Task: estimate the DFT (PBE) result for AlGaIn₂O₆ (No. 8) (ε_[010] = -2%, uniaxial).
Answer: electron effective mass m* 0.22 m₀

Task: estimate the GFN1-xTB (tight binding) result for B₂NP (No. 156).
Answer: electron effective mass m* 0.74 m₀

Q: What does GLLB-SC give for CaGeN₂ (No. 166)?
A: The electron effective mass m* is 0.38 m₀.

Q: What does DFT (PBE) give for Sr2TiSnO6 (Fm-3m) (+2% biaxial strain in the (001) plane) (remark: doubtful)?
A: The electron effective mass m* is 3.20 m₀.

Task: estimate the DFT (LDA) result for BInN₂ (No. 122).
Answer: electron effective mass m* 0.35 m₀

Q: What does DFT (LDA) give for wurtzite cadmium selenide (P = 1 GPa)?
A: The electron effective mass m* is 0.05 m₀.
Measurements on CdSe (P63mc) at ambient pressure find an electron mass of 0.13 m_e (mean value).

Task: estimate the DFT (r2SCAN) result for AlGaScN₃ (No. 156).
Answer: electron effective mass m* 0.51 m₀

Task: estimate the DFT (PBEsol) result for MoSrSe₄ (No. 88) (remark: doubtful: the gap is so narrow that the bands may be inverted).
Answer: electron effective mass m* 0.75 m₀

Q: What does GLLB-SC give for SnCaN₂ (No. 166)?
A: The electron effective mass m* is 0.34 m₀.

Q: What does DFT (PBEsol) give for ScBO₃ (scandium borate) (No. 167) (cell parameters taken from LuBO₃)?
A: The electron effective mass m* is 1.74 m₀.

Task: estimate the PBE+D3(BJ) result for CdCl2-type CdBr2 (R-3m).
Answer: electron effective mass m* 0.27 m₀

Task: estimate the PBE+D4 result for defect chalcopyrite zinc gallium selenide.
Answer: electron effective mass m* 0.14 m₀

Task: estimate the r2SCAN+rVV10 result for Al₂InN₃ (No. 36).
Answer: electron effective mass m* 0.28 m₀

Task: estimate the RPBE result for 2H-silicon carbide (No. 186) (+1.5% shear deformation between [0001] and [11-20]).
Answer: electron effective mass m* 0.37 m₀
In experiments on unstrained SiC (alpha, wurtzite, P63mc), the electron mass is 0.6 m_e (300 K).

Q: What does GLLB-SC give for Al₂InBN₄ (No. 111) (ε_[001] = -2%, uniaxial)?
A: The electron effective mass m* is 0.29 m₀.

Q: What does DFT (PBEsol) give for MgZn2Se2Te (P3m1) (on the lattice of CdZn2Se2Te)?
A: The electron effective mass m* is 0.11 m₀.

Q: What does DFT (LDA) give for BeCdSSe (No. 156)?
A: The electron effective mass m* is 0.18 m₀.

Task: estimate the DFT (PBEsol) result for ScInN2 (R-3m).
Answer: electron effective mass m* 0.71 m₀

Task: estimate the DFT (LDA) result for Zn₂STe (No. 115) (under biaxial strain of +1.2% in the (001) plane).
Answer: electron effective mass m* 0.12 m₀

Task: estimate the DFT (PBE) result for wurtzite zinc sulfide (No. 186) (P = 5 GPa).
Answer: electron effective mass m* 0.19 m₀
In the lab, ZnS (P63mc) at ambient pressure shows an electron mass of 0.28 m_e (experimental value quoted from Madelung's 1992 compilation).

Task: estimate the DFT (PBE) result for Na₈S₃O (No. 221).
Answer: electron effective mass m* 0.30 m₀

Q: What does DFT (PBEsol) give for IrF₃ (iridium trifluoride) (No. 167) (remark: doubtful)?
A: The electron effective mass m* is 9.19 m₀.

Q: What does r2SCAN+D3(BJ) give for GeC (germanium carbide) (No. 166) (uniaxial [1-100] strain of +3%, laterally clamped)?
A: The electron effective mass m* is 0.30 m₀.

Q: What does DFT (PBEsol) give for antifluorite sodium selenide (No. 225) (P = 1 GPa)?
A: The electron effective mass m* is 0.23 m₀.

Q: What does TPSS give for KLaS₂ (potassium lanthanum sulfide) (No. 166) (P = 4.5 GPa)?
A: The electron effective mass m* is 0.57 m₀.

Task: estimate the DFT (r2SCAN) result for BN (F-43m) (-0.5% biaxial strain in the (111) plane).
Answer: electron effective mass m* 0.38 m₀

Q: What does DFT (LDA) give for AlGaSb₂ (No. 115) (remark: doubtful)?
A: The electron effective mass m* is 0.11 m₀.

Q: What does DFT (PBEsol) give for omeiite (OsAs2) (Pnnm) (remark: doubtful)?
A: The electron effective mass m* is 0.30 m₀.

Q: What does DFT (PBEsol) give for AlGaP₂ (No. 160) (cell parameters taken from InAlP₂)?
A: The electron effective mass m* is 0.10 m₀.

Task: estimate the DFT (r2SCAN) result for NaSnP (P63mc).
Answer: electron effective mass m* 0.31 m₀

Q: What does DFT (PBEsol) give for PbTiO3 (P4mm) (remark: doubtful)?
A: The electron effective mass m* is 0.76 m₀.

Q: What does DFT (LDA) give for NaBiF₆ (sodium hexafluorobismuthate) (No. 225) (cell parameters taken from NaSbF₆)?
A: The electron effective mass m* is 0.86 m₀.